Compound	Space group	Case	Theory	Remark	Result	lab value
Pb₂Cs₂Te₂Se	C2/m	-	r2SCAN+rVV10	-	mean Bader charge (Cs) 0.78 e; mean Bader charge (Pb) 0.65 e; mean Bader charge (Te) -0.90 e; mean Bader charge (Se) -1.07 e	-
Ti5Fe3	Immm	(001) surface	r2SCAN	-	surface energy 2.1 J/m²	-
U₂NaK₃Se₆	C2/m	-	r2SCAN+rVV10	-	site moments (U) 2.05 μB	-
Ta2Nb3Mo2	R-3m	-	r2SCAN	-	plasma energy 6.5 eV; root mean square Fermi speed 0.54 ×10⁶ m/s; coupling weighted logarithmic mean phonon energy 16 meV; coupling weighted root mean square phonon energy 19 meV; lambda times mean square phonon energy 250 meV²; phonon energy below which half of lambda lies 18 meV	-
Sc₃CeNa₄Se₈	R3̄m	-	r2SCAN	-	other spins edge below the valence band top 1.47 eV; other spins edge above the conduction band bottom 0.02 eV	-
CdLiKTe₂	I4̄m2	temperature: 300	Boltzmann equation in r2SCAN+rVV10	-	mean lattice thermal conductivity in r2SCAN with dispersion forces at 300 K 0.93 W/(m K); lattice thermal conductivity in its worst direction at 300 K by the Boltzmann equation in r2SCAN 0.66 W/(m K); ratio of the best direction's lattice thermal conductivity to the worst's at 300 K by the Boltzmann equation in r2SCAN 1.60; mean width of the phonons, as a share of their frequency, at 300 K by the Boltzmann equation in r2SCAN 5.00 %; share of the lattice thermal conductivity that is tunnelling between modes at 300 K by the Boltzmann equation in r2SCAN 7.00 %	-
VCo₄NiS₈	R3m	-	r2SCAN+U and HSE06	-	strongest infrared line 238 cm-1; strongest infrared line's intensity 232 km/mol; total infrared intensity 1699 km/mol; highest polar longitudinal frequency 445 cm-1	-
EuB₂O₄	Pbcn	-	r2SCAN, for its lowest face	-	surface energy 0.36 J/m²; surface ionisation energy of the face 1.58 eV	-
AlSiCN	P3m1	-	r2SCAN	-	electronic permittivity 5.36; ionic permittivity 4.05; refractive index 2.31; birefringence 0.005; reflectance below the gap 0.157; electronic polarisability 5.87 Å³ per formula unit	-
Sc₂C	P3̄m1	nitrogen on the carbon site (N_C), 1 out of 9	r2SCAN	-	density of states within about 0.4 eV of the Fermi level 0.763 states/eV per atom	-
TaSrKSe₄	P2₁/m	-	r2SCAN+rVV10	-	calculated band gap 2.2 eV	-
CsKBi3	Fmmm	-	LDA	-	density of states within about 0.2 eV of the Fermi level 0.306 states/eV per atom	-
IrRhZn4Si2	P-6m2	-	HSEsol	-	density of states within about 0.2 eV of the Fermi level 0.151 states/eV per atom	-
GaHf₄P	P4/mcc	-	r2SCAN	-	permittivity at 633 nm (ε1) 3.1; permittivity at 633 nm (ε2) 19	-
P63/mmc C(0001) on I4/mmm BaO2(001), fit 2	-	-	r2SCAN+rVV10 with HSE06 band edges	this method failed a lab check: a barrier's change between two metals on one substrate	electron barrier 2.61 eV; hole barrier 1.25 eV	-
Ga₂BiOF₇	Imm2	-	r2SCAN + spin-orbit coupling	-	valence spin splitting 8 meV; conduction spin splitting 280 meV	-
CdGeAs₂(101) covered by AgAlSe₂(101), coincidence cell 2	-	-	r2SCAN+rVV10	this method missed its lab check	valence offset (film less substrate) -1.26 eV; conduction offset (film less substrate) 0.39 eV	-
W₂V₃Si₃	Ibam	-	r2SCAN	-	permittivity at 633 nm (ε1) 1.7; permittivity at 633 nm (ε2) 26	-
LaCo2Ge2	I4/mmm	(103) surface, ending in Co over Ge	r2SCAN	-	moment within spheres of topmost atoms (Co) 1.71 μB	-
TiSc₃O	Pm3̄m	-	r2SCAN+SOC	not the ground state; doubtful: differences from other cells or methods may come from unequal k-meshes, smearings or other settings	largest spin moment on one atom 1.324 μB	-
SbS₂	C2/m	-	r2SCAN + spin-orbit coupling	-	undoped conductivity over relaxation time (600 K) 3.5e-05 ×10¹⁸ per Ω m s; undoped conductivity over relaxation time (900 K) 0.0042 ×10¹⁸ per Ω m s	-
Rh₅MnS	P4/mmm	-	r2SCAN	-	interband ε2 (0.5 eV) 102; interband ε2 (0.75 eV) 75; interband ε2 (1 eV) 59; interband ε2 (1.25 eV) 47; interband ε2 (1.5 eV) 35; interband ε2 (2 eV) 22	-
SnCdCu₂SeTe₃	Cm	-	PBEsol	-	density of states within about 0.2 eV of the Fermi level 0.068 states/eV per atom	-
TaRhGa	P-62m	-	r2SCAN	-	quadrupole coupling size (Ga) 25.1 MHz; highest NQR line (Ga) 12.7 MHz	-
KBaVO4	Pnma	-	r2SCAN	-	volume 17 Å³ per atom	volume 16.99 Å³/atom (diffraction)
ZnAu₁₄Mg	P4/mmm	-	r2SCAN	-	mean Bader basin volume (Mg) 5.5 Å³; mean Bader basin volume (Au) 18.5 Å³; mean Bader basin volume (Zn) 11.5 Å³	-
Ni₂LuYSb₂	P4̄m2	-	PBEsol	-	volume 20 Å³ per atom	-
Ce₂RbBr₈	P1̄	-	HSE06	-	sizes of the largest moments within atomic spheres (Ce) 0.64 μB	-
InMg₂SbN₄	Pmn2₁	-	r2SCAN	-	mean on site force constant (Mg) 174 N/m; mean on site force constant (In) 234 N/m; mean on site force constant (Sb) 488 N/m; mean on site force constant (N) 245 N/m	-
AlGaZnSe₃Te	P1	-	r2SCAN	-	calculated widest gap near the Fermi level 2.182 eV; calculated gap between filled and empty levels 2.182 eV	-
AlGa₄Ba₂	P2₁/m	-	r2SCAN	-	electrons per atom (filled shells, Ba 5p) 5.9; band centre from the Fermi level (filled shells, Ba 5p) -13.68 eV; electrons per atom (filled shells, Ga 4s) 1.2; band centre from the Fermi level (filled shells, Ga 4s) -6.07 eV; electrons per atom (filled shells, Ga 4p) 2.4; band centre from the Fermi level (filled shells, Ga 4p) -2.53 eV	-
ZrHfO₄	Pc	yttrium on the hafnium site adjacent to gallium on the hafnium site (Y_Hf–Ga_Hf), ordered alloy structure	HSE06	the host may rearrange around Ga_Hf–Y_Hf(+2)	net spin moment (charge +2) 2 μB	-